Calculated properties

- Na2Au2UTe4 [#12]: HSE06 computed band-gap energy 0.84 eV
- Sc2ZrTiIn2 [P-3m1]: HSE06 computed band-gap energy 0.00 eV
- VTeS [#166]: r2SCAN+rVV10 computed band-gap energy 0.00 eV
- KAgCr2O7 [#62]: HSE06 computed band-gap energy 2.49 eV
- MgTc2O8 [#164]: HSE06 computed band-gap energy 4.65 eV
- AgSnF6 [P-1]: HSE06 computed band-gap energy 2.88 eV
- zinc gallate spinel, uniaxial strain ∥ [110]: +3%, transverse dimensions constant: mBJ computed band-gap energy 4.39 eV
- Pd4BiAs [C2/c]: r2SCAN computed band-gap energy 0.00 eV
- Sc5HfIn3 [P63/mcm]: r2SCAN computed band-gap energy 0.00 eV
- InSb2S4I [#12]: HSE06 computed band-gap energy 1.39 eV
- Sc2S3 (scandium sesquisulfide) [#167]: HSE06 computed band-gap energy 2.59 eV [measured: Sc2S3 (Fddd): band gap = 2.78 eV]
- BaH4I2O10·2H2O [C2/c]: HSE06 computed band-gap energy 4.15 eV
- Mg3CuNi2In3 [#189]: PBEsol+DMFT computed band-gap energy 0.00 eV
- Sc8P3OS4 [R-3m]: r2SCAN computed band-gap energy 0.00 eV
- Ca3ZnO [I4/mcm]: r2SCAN computed band-gap energy 0.00 eV
- SrRhNpO6 [P-31c]: r2SCAN computed band-gap energy 0.30 eV
- Hf5MoN6 [#189], (10-10) face, 9.2 Å thick film: rev-vdW-DF2 computed band-gap energy 0.00 eV
- ordered In0.5Ga0.5N [#115]: HSE06 computed band-gap energy 0.86 eV [measured: In0.5Ga0.5N (alloy, wurtzite, P63mc): band gap = 1.75 eV (film, 295 K, optical absorption)]
- Ba2MgCd3Ge4 [#21]: HSE06 computed band-gap energy 0.00 eV
- FrRb2I3 [P-3m1]: HSE06 computed band-gap energy 4.65 eV
- germanium-III, (001) plane strained biaxially by +1.5%: N12-SX computed band-gap energy 0.84 eV
- LiNpMo2O8 [#5]: HSE06 computed band-gap energy 1.62 eV
- AgGaGeS4 [I-4]: r2SCAN computed band-gap energy 2.32 eV [measured: AgGaGeS4 (Fdd2): band gap = 2.8 eV]
- Hf2Pd9Pt [#123]: r2SCAN computed band-gap energy 0.00 eV
- Na2H4InO4Br [P4/nmm]: LDA computed band-gap energy 3.16 eV
- Th2PbC [R-3m]: r2SCAN computed band-gap energy 0.00 eV
- ScZr2Al3 [Imma]: r2SCAN computed band-gap energy 0.00 eV
- Ca4CoO6 [R-3c]: HSE06 computed band-gap energy 3.02 eV
- NdYIn2O6 [#157]: HSE06 (remark: 4f levels left out) computed band-gap energy 3.58 eV
- Rb2Pb2S3 [#15]: HSE06 computed band-gap energy 2.32 eV
- TiP2O6F2 [#164]: HISS computed band-gap energy 4.97 eV
- wurtzite silicon carbide, uniaxially strained by -4.5% along [0001]: HSE06 computed band-gap energy 3.21 eV [measured: unstrained SiC (2H, P63mc): band gap = 3.3 eV (indirect)]